Calculated properties

ScMg<sub>3</sub>Co<sub>8</sub> (P3m1) was studied in r2SCAN meta-GGA, where its elastic shear modulus equals 49.3 GPa, its E-modulus equals 131 GPa, its negative ratio of transverse to axial strain equals 0.33, its volumetric mass density equals 6.11 g/cm³, its bulk modulus equals 129 GPa and its A<sub>U</sub> equals 0.44.

Within r²SCAN+rVV10, CdTlSb (Pnma) is found to have an elastic shear modulus of 12.6 GPa, an E-modulus of 34.3 GPa, a negative ratio of transverse to axial strain of 0.36, a volumetric mass density of 8.46 g/cm³, a bulk modulus of 40.7 GPa and an A<sub>U</sub> of 4.0.

Within r2SCAN meta-GGA, ScTaB<sub>3</sub> (Cmcm) is found to have an elastic shear modulus of 223 GPa, an E-modulus of 511 GPa, a negative ratio of transverse to axial strain of 0.15, a volumetric mass density of 8.24 g/cm³, a bulk modulus of 241 GPa and an A<sub>U</sub> of 0.09.

La<sub>3</sub>CuZn<sub>2</sub> (P4/mmm) was studied in r2SCAN meta-GGA, where its elastic shear modulus equals 24.5 GPa, its E-modulus equals 63.5 GPa, its negative ratio of transverse to axial strain equals 0.29, its volumetric mass density equals 6.57 g/cm³, its bulk modulus equals 51.6 GPa and its A<sub>U</sub> equals 0.33.

Experiment gives LiCoO2 (R-3m) a shear modulus of 80 GPa (pulse-echo ultrasound) and a Young's modulus of 198 GPa (pulse-echo ultrasound). Within r2SCAN meta-GGA, layered LiCoO2 (R-3m) is found to have an elastic shear modulus of 103 GPa and an E-modulus of 255 GPa.

Sr<sub>2</sub>PtZn<sub>3</sub> (Fmmm) was studied in r2SCAN meta-GGA, where its elastic shear modulus equals 17.8 GPa, its E-modulus equals 47.5 GPa, its negative ratio of transverse to axial strain equals 0.34, its volumetric mass density equals 6.49 g/cm³, its bulk modulus equals 45.5 GPa and its A<sub>U</sub> equals 0.23.

Within r2SCAN meta-GGA, Ca<sub>2</sub>PdZn (P2<sub>1</sub>/m) is found to have an elastic shear modulus of 18.6 GPa, an E-modulus of 48.7 GPa, a negative ratio of transverse to axial strain of 0.31, a volumetric mass density of 4.20 g/cm³, a bulk modulus of 41.5 GPa and an A<sub>U</sub> of 0.30.

Within r2SCAN meta-GGA, Ca2Pd3As2 (C2/m) is found to have an elastic shear modulus of 29.6 GPa, an E-modulus of 79.3 GPa, a negative ratio of transverse to axial strain of 0.34, a volumetric mass density of 6.79 g/cm³, a bulk modulus of 81.5 GPa and an A<sub>U</sub> of 1.8.